Computed values

La₂Ni₃Si [P6₃/mmc] by r2SCAN → resistivity times mean free path along worst axis 30.8 ×10⁻¹⁶ Ω m²
Al₄(P₂S₆)₃ [C2], holes by HSE06 + spin-orbit coupling → highest power factor over relaxation time (300 K) 14 ×10¹⁰ W/(m K² s), highest power factor over relaxation time (600 K) 25 ×10¹⁰ W/(m K² s), highest power factor over relaxation time (900 K) 28 ×10¹⁰ W/(m K² s)
gallium(III) arsenide, substitutional Ce impurity at the Ga site (Ce_Ga), optimal growth conditions for forming the defect by r2SCAN with HSE06 band edges → formation energy with Fermi level at valence band top (charge +1) 2.73 eV, formation energy with Fermi level at valence band top (charge 0) 2.99 eV, formation energy with Fermi level at valence band top (charge -1) 4.89 eV
TiV₂C₂ [R3̄m] by PET-OMAD-S (machine-learned potential) → formation energy -0.70 eV per atom
CdSiAsP [Cc], substitutional C impurity at the P site (C_P), optimal growth conditions for forming the defect by r2SCAN with HSE06 band edges → formation energy with Fermi level in mid gap 1.89 eV
AcAgO₂ [P6₃/mmc] by r2SCAN → calculated band gap 2.90 eV
Ag₂InSbSe₄ [I4̄m2], +1% biaxial strain parallel to (001) by PBEsol → volume 22.5 Å³ per atom
RaAuTeF [P4/nmm] by PET-MAD-S 1.6 (machine-learned potential) (remark: doubtful: it relaxed to a cell whose proportions differ from the given one's by over 8%) → volume 26.3 Å³ per atom
Ba4Te3S [P2/c] by r2SCAN+rVV10 → elastic constant (C44) 28.5 GPa, elastic constant (C55) 28.9 GPa, elastic constant (C66) 21.0 GPa, elastic constant (C15) -11.2 GPa, elastic constant (C25) 10.9 GPa, elastic constant (C35) 0.0 GPa
RbOsOCl₄ [C2/m] by r2SCAN+rVV10 → energy above hull 19 meV/atom, cohesive energy 3.79 eV/atom, density 4.48 g/cm³, formation energy with spin-orbit coupling -1.287 eV/atom
Cu₁₀Mn₂Sb₄S₁₃ [I4̄2m] by r2SCAN → field gradient Vzz (Mn) 8.85 ×10²¹ V/m², field gradient's asymmetry (Mn) 0.11, quadrupole coupling size (Mn) 70.6 MHz, highest NQR line (Mn) 21.1 MHz, field gradient Vzz (Sb) -25.4 ×10²¹ V/m², field gradient's asymmetry (Sb) 0.27
chalcopyrite AgTlSe₂, -1.5% biaxial strain parallel to (100) by r2SCAN → lowest optical phonon at the zone centre (negative if imaginary) 21.37 cm⁻¹
KSr₂RuO₅ [Immm] by r2SCAN → electrons per atom (filled shells, K 3p) 6.0, band centre from the valence band top (filled shells, K 3p) -12.55 eV, electrons per atom (filled shells, Ru 4d) 5.6, band centre from the valence band top (filled shells, Ru 4d) -3.99 eV, electrons per atom (filled shells, O 2p) 5.1, band centre from the valence band top (filled shells, O 2p) -2.21 eV
Ni₇Mg [Fm3̄m] by LDA (remark: doubtful: it includes the strain energy of another functional's geometry) → formation energy -0.02 eV per atom
Ca2In3Ga [P3m1] by r2SCAN → bulk modulus 47 GPa
GaSnMoO6 [P42nm], at 300 K by r2SCAN+U → lattice thermal conductivity within one 100 nm grain (a) 8.6 W/(m K), lattice thermal conductivity within one 100 nm grain (b) 8.6 W/(m K), lattice thermal conductivity within one 100 nm grain (c) 9.2 W/(m K)
RbK₂LaF₆ [R3] by r2SCAN → mean Bader charge (Rb) 0.91 e, mean Bader charge (K) 0.89 e, mean Bader charge (La) 2.31 e, mean Bader charge (F) -0.83 e
MgW0.9Mo0.1O4 [P2/c], random alloy by HSE06 → calculated band gap with spin-orbit coupling 4.53 eV, calculated least direct gap 4.59 eV, calculated gap bowing 2.69 eV
BiInS [C2/m], at a temperature of 600 K by r2SCAN+rVV10 → median speed (heat carriers along the best direction) 1.1 km/s, median lifetime (heat carriers along the best direction) 12 ps
Ni₄PtAl₅ [P4/mmm] by r2SCAN → shear modulus 70.8 GPa, Young's modulus 188 GPa, Poisson ratio 0.33, density 7.64 g/cm³, hydrostatic bulk modulus 182 GPa, universal anisotropy index 2.6 [observed: Ni4PtAl5 (alloy, Pm-3m): Young's modulus 184 GPa (scanning acoustic microscopy and depth-sensing indentation)]
Sb(N3)3 [R-3] by the study of doping limits (r2SCAN+rVV10, against HSE06's band edges) → p-type doping limit above the valence-band top 2.96 eV, higher doping limit 2.96 eV
TiNiGa [P6̄2m] by r2SCAN → electrons per atom (filled shells, Ga 4p) 2.6, band centre from the Fermi level (filled shells, Ga 4p) -3.38 eV
(101̄)-oriented AgFe₂F₇ surface [P1̄] by r2SCAN → surface energy 0.40 J/m²
Zn₃P₂S₈ [P4̄n2], substitutional Al impurity at the Zn site (Al_Zn), 4h position, fractional coordinates 0, 0.5, 0.02 by HSE06 → transition level above valence band (+1/-1) 2.42 eV, transition level below conduction band (+1/-1) 1.03 eV, transition level above valence band (-1/-2) 3.19 eV, transition level below conduction band (-1/-2) 0.27 eV, transition level above valence band (-2/-3) 3.43 eV, transition level below conduction band (-2/-3) 0.02 eV
PbBiF₇ [P2₁] by r2SCAN → field gradient Vzz (Pb) 5.44 ×10²¹ V/m², field gradient's asymmetry (Pb) 0.46, field gradient Vzz (Bi) 10.5 ×10²¹ V/m², field gradient's asymmetry (Bi) 0.69, quadrupole coupling size (Bi) 107 MHz, highest NQR line (Bi) 17.2 MHz
NiPd₆Cu₂ [Fmmm] by r2SCAN + spin-orbit coupling → spin magnetisation 0.20 T
SrP₂ [P2₁/c], H interstitial (Hᵢ) by r2SCAN with HSE06 band edges → transition level above valence band (+1/-1) 0.91 eV, transition level below conduction band (+1/-1) 0.54 eV
aeschynite-type calcium metatantalate by PBE0 → static dielectric constant 40.5 [observed: CaTa2O6 (phase not stated): static permittivity 21.2 (microwave dielectric ceramic)]
Ag₂ZnSiSe₄ [I4̄], missing Si atom (v_Si) by r2SCAN with HSE06 band edges (remark: further charges may be stable) → emission width at 300 K (hole capture at charge -1) 0.39 eV
Sr₂Cr₃As₂O₂ [I4/mmm], dilute Cu solute by r2SCAN (remark: it replaces Cr) → heat of solution at saturation 0.27 eV, change of volume -1.5 Å³ per solute atom
rubidium hexafluoronickelate(IV) [Fm3̄m] by r2SCAN+U → electron density of states mass 8.6 m_e, effective density of conduction states at 300 K 6.3e+20 per cm³, distance to the next conduction band 0.11 eV, hole mass 19 m_e, hole density of states mass 35 m_e, effective density of valence states at 300 K 5.2e+21 per cm³
non-crystalline GeAsTe (atomic ratio Ge:As:Te = 6:39:55) by r2SCAN+rVV10 (remark: a learned potential made the glass) → density 5.34 g/cm³